Simulation summary

Formula	Symmetry	System	Functional	Result	measured
In4GaAs5	Imm2	uniaxial ε_[100] = -3%, ε⊥ = 0	HSE06	theoretical Eg^dir 0.530 eV	Ga0.2In0.8As (alloy, F-43m): band gap = 0.51 eV (film, 300 K, direct, epitaxial single crystal on (100) GaAs, n = 1e17 to 1e18 cm-3, electroreflectance)
MgZnHg2Te4	I-42m	(001) in-plane biaxial strain of +2%	HSE06	theoretical Eg^dir 1.113 eV; strain energy per atom 3.644 meV/atom; average in-plane stress (σxx + σyy)/2 (tensile > 0) 0.887 GPa	-
AlBNAs	R3m	-	revM11	theoretical Eg^dir 6.367 eV	-
FeSe2	C2/m	-	HSE06	theoretical Eg^dir 1.884 eV	-
SiBiTe3	P-31m	-	TASK	theoretical Eg^dir 1.631 eV	SiBiTe3 (R-3): band gap = 0.25 eV (infrared absorption edge)
Mg2SSe	P-4m2	-	r2SCAN	theoretical Eg^dir 3.476 eV	-
Rb3ClBr2	P-3m1	under 0.5 GPa pressure	DD-RSH-CAM	theoretical Eg^dir 7.939 eV	-
LaSc3As4Se4	Pm	+2.25% biaxial strain in the (010) plane, other dimensions held	M06	theoretical Eg^dir 1.726 eV	-
CO2	C222_1	-	HSE06	theoretical Eg^dir 9.290 eV	-
Ag2CO3	P21/m	+0.75% shear strain between [001] and [010]	HSE06	theoretical Eg^dir 2.808 eV; strain energy per atom 0.029 meV/atom; tangential stress 0.150 GPa	-
CuC2N3	Cmcm	+2% biaxial strain in the (001) plane	HSE06+D3	theoretical Eg^dir 4.196 eV	-
BaSnO3	R-3	-	HSE12s	theoretical Eg^dir 5.047 eV	BaSnO3 (cubic perovskite, Pm-3m): smallest direct gap = 3.57 eV (single crystal, 300 K, STEM-EELS)
NbTe2IBr	P-1	-	HSE06+D3(BJ)	theoretical Eg^dir 0.694 eV	-
CdAlF5	Immm	lattice parameters set to CuAlF5 values	rSCAN	theoretical Eg^dir 6.459 eV	-
Y2CS	P6_3/mmc	-	HSE06	theoretical Eg^dir 0.974 eV; reciprocal of the direction-averaged inverse hole effective mass 0.370 m₀; G_VRH 78.50 GPa; VRH Young's modulus 190.8 GPa; second-order elastic constant C11 218.3 GPa; second-order elastic constant C12 62.14 GPa	-
C6H16I2N2Pd	C2/c	at 3 GPa	M05	theoretical Eg^dir 3.510 eV	-